First-principles data

r2SCAN with HSE06 band edges run on Ag2Ti4O9 (C2/m), F(O) defect, Wyckoff 4i, x = 0.48, y = 0, z = 0.14, at equilibrium with the decomposition phases (remark: further charges may be stable) finished: defect formation energy of the +1 charge state for E_F at the valence band edge = -0.73 eV, defect formation energy of the 0 charge state for E_F at the valence band edge = 1.87 eV
r2SCAN and r2SCAN+rVV10 run on Al2BiSb (I-42d) (remark: signs depend on the cell's orientation) finished: optical-phonon contribution to the Pockels tensor element r41 = -0.85 pm/V, optical-phonon contribution to the Pockels tensor element r63 = -0.91 pm/V
r2SCAN run on LaRhAs (P6_3/mmc) finished: average volume per atom = 22.0 Å³ per atom; vs measured: LaRhAs (I41md): volume 21.84 Å³/atom (diffraction)
r2SCAN with HSE06 band edges run on YBi(PO4)2 (I-4m2), Y(i) defect finished: ε(3+/2+) − E_v = 2.91 eV, E_c − ε(3+/2+) = 3.33 eV, ε(2+/+) − E_v = 3.43 eV, E_c − ε(2+/+) = 2.81 eV
the study of a defect (r2SCAN, against HSE06's band edges) run on GaAl3O6 (Pc), interstitial F finished: defect formation energy (DFE) with E_F at the center of the band gap, under defect-favoring growth conditions = 5.08 eV, formation energy of interstitial F at mid-gap, referenced to elemental F = 2.13 eV
r2SCAN+rVV10 run on Ac2CoSi (P-3m1) finished: density = 7.63 g/cm³, formation energy with respect to competing phases = 70 meV per atom, E_coh per atom = 4.71 eV atom⁻¹, Fermi-level density of states = 0.66 per eV per atom
r2SCAN run on MnRhPdGa (I-4m2) finished: compression modulus = 178 GPa
r2SCAN+rVV10 run on La2Pa2Se7 (Imm2) finished: formation enthalpy = -1.96 eV atom⁻¹
r2SCAN+rVV10 run on Bi2TeS2 (R3m), temperature: 300 K finished: intragrain lattice thermal conductivity along a for a grain size of 100 nm = 1.6 W m⁻¹ K⁻¹, lattice thermal conductivity along the b axis within a single 100 nm grain = 1.6 W m⁻¹ K⁻¹, intragranular κ_lat along the c axis (grain size 100 nm) = 0.35 W m⁻¹ K⁻¹
r2SCAN run on GeSi (P-6m2) finished: vibrational frequency with the highest IR intensity = 309 cm-1, band strength A of the most intense IR absorption = 0.63 km/mol, total infrared intensity = 0.93 km/mol, highest polar longitudinal optical phonon frequency = 396 cm-1
PBEsol run on Pt2AgGa2 (P-3m1) finished: lowest zone-center optical phonon frequency (negative if imaginary) = 70.41 cm-1
r2SCAN run on Ta5Si3B (P63/mcm) (remark: metallic, and in good metals electrons carry most of the heat) finished: bulk modulus divided by modulus of rigidity = 1.61, longitudinal sound velocity = 5.82 km/s, transverse wave speed c_T = 3.39 km/s, Debye-averaged speed of sound = 3.76 km/s, Debye temperature (Θ_D) = 459 K, minimum lattice thermal conductivity κ_min = 1.2 W m⁻¹ K⁻¹